Compound, Space group, System, observed, Theory, Remark, Result
SrCoP2O8, "C2/m, no. 12", -, -, r2SCAN+U and HSE06, -, strongest infrared line 915 cm-1; strongest infrared line's intensity 4916 km/mol; total infrared intensity 14264 km/mol; highest polar longitudinal frequency 1163 cm-1
PdY7Br12, "R-3, no. 148", -, -, r2SCAN+rVV10, -, electron mass (in the ab plane) 1.3 m_e; electron mass (along c) 1.8 m_e
Si30.2Y3.7O66 glass, -, -, -, r2SCAN+rVV10, a learned potential made the glass; the cells have voids, Cahill-Pohl minimum thermal conductivity at 300 K 0.92 W/(m K); Cahill-Pohl minimum thermal conductivity at high temperature 1.0 W/(m K); longitudinal speed of sound 5.07 km/s; transverse speed of sound 3.07 km/s
Ca4S3Cl2, "C2/m, no. 12", -, -, r2SCAN+rVV10, -, "electrons per atom (filled shells, S 3p) 5.4; band centre from the valence band top (filled shells, S 3p) -0.98 eV; electrons per atom (filled shells, Cl 3p) 5.8; band centre from the valence band top (filled shells, Cl 3p) -3.19 eV"
HoLiK2Cl6, "P21/c, no. 14", -, -, r2SCAN+rVV10, -, distance to the next valence band 0.00 eV
claudetite II (As2O3), P21/c, -, -, r2SCAN+rVV10, -, electron effective mass 1.00 electron masses
SiC, "P3m1, no. 156", "(11-20) biaxial strain, ε = +1.5%", -, r2SCAN meta-GGA, -, "energy relative to the unstrained cell 8.248 meV/atom; mean in-plane stress, positive in tension 8.331 GPa"
CrCa3N3, "Cmcm, no. 63", evaluated at temperature T = 600 K, -, r2SCAN meta-GGA, -, frequency below which heat is carried (50%) 75 cm-1; frequency below which heat is carried (90%) 217 cm-1
C8H12N4, "P-1, no. 2", uniaxial [001] strain of -1.2%, "unstrained C8H12N4 (P-1): volume = 9.86 Å³/atom (183 K, diffraction)", HSE06+D3, -, volume 9.4 Å³ per atom
TiZrHf2Se8, "P3m1, no. 156", -, -, rVV10, -, density of states within about 0.4 eV of the Fermi level 0.220 states/eV per atom
CaBa3Se4, "Cmmm, no. 65", conduction electrons, -, HSE06 + SOC, -, Seebeck coefficient at 600 K (doping 1e+18 per cm³) -577 μV/K; Seebeck coefficient at 600 K (doping 1e+19 per cm³) -381 μV/K; Seebeck coefficient at 600 K (doping 1e+20 per cm³) -196 μV/K; Seebeck coefficient at 600 K (doping 1e+21 per cm³) -62 μV/K
α-Al2O3, -, N_O-V_O complex, -, r2SCAN meta-GGA, -, binding energy (positive if they attract) (N_O(+2) + v_O(+2) → N_O–v_O(+4)) -0.37 eV; binding energy (positive if they attract) (N_O(+1) + v_O(+2) → N_O–v_O(+3)) -0.11 eV; binding energy (positive if they attract) (N_O(0) + v_O(+2) → N_O–v_O(+2)) 0.44 eV; binding energy (positive if they attract) (N_O(-1) + v_O(+2) → N_O–v_O(+1)) 1.50 eV; binding energy (positive if they attract) (N_O(-1) + v_O(+1) → N_O–v_O(0)) 0.87 eV; binding energy (positive if they attract) (N_O(-1) + v_O(0) → N_O–v_O(-1)) 0.25 eV
BiHg3Li4, "I4/mmm, no. 139", -, -, r2SCAN meta-GGA, -, states at the Fermi level 0.28 per eV per atom
Nb2SrBa3O9, "P-3m1, no. 164", conduction electrons, -, HSE06 + SOC, -, Seebeck coefficient at 300 K (doping 1e+18 per cm³) -642 μV/K; Seebeck coefficient at 300 K (doping 1e+19 per cm³) -447 μV/K; Seebeck coefficient at 300 K (doping 1e+20 per cm³) -265 μV/K; Seebeck coefficient at 300 K (doping 1e+21 per cm³) -100 μV/K
NbBaO2N, "P4mm, no. 99", -, -, r2SCAN meta-GGA, -, highest phonon frequency 949 cm-1; highest longitudinal phonon frequency at gamma 922 cm-1; mean phonon frequency 320 cm-1; Debye temperature of the mean phonon frequency 615 K; widest phonon gap 81 cm-1; zero point energy 59.6 meV/atom
AgSeF5, "Cc, no. 9", -, -, r2SCAN meta-GGA, -, strongest Raman line 507 cm-1; strongest Raman line percent of area 26; strongest Raman line efficiency 140 ×10⁻⁹ per cm per sr; total Raman efficiency 540 ×10⁻⁹ per cm per sr; mean electronic permittivity 2.64